DFT results

Formula  Space group  System  experiment  Functional  Theoretical band gap [eV]
zinc-blende AlP  -  biaxially strained by -0.5% in the (110) plane  unstrained AlP (F-43m): band gap = 2.45 eV (300 K)  r2SCANh  2.34
PdSnTe  P213  -  -  HSE  0.00
Sr2SnS4  P21/c  -  -  HSE  2.92
P2SeO7  Pa-3  -  -  HSE  4.92
Li2ZnGeTe4  I-4  -  -  HSE06+D3  1.66
CoAu3Cu2Sn6  C2/m  -  -  r2SCAN+rVV10  0.00
PtAgZn2  Fm-3m  -  -  HSE  0.00
zircon-type LuVO4  -  -  band gap = 3.87 eV (luminescence excitation spectra)  LDA  2.80
Sc2S2O6ClF  Pm  on the lattice of Sc2Se2O6ClF  -  HSEsol  4.96
HfGe7N8O4  Imm2  -  -  DD-PBE0  1.65
Ca23AgHf4O32  P2/m  -  -  HSE  1.35
Na2VO(P2O7)  P21/c  -  -  HSE  4.04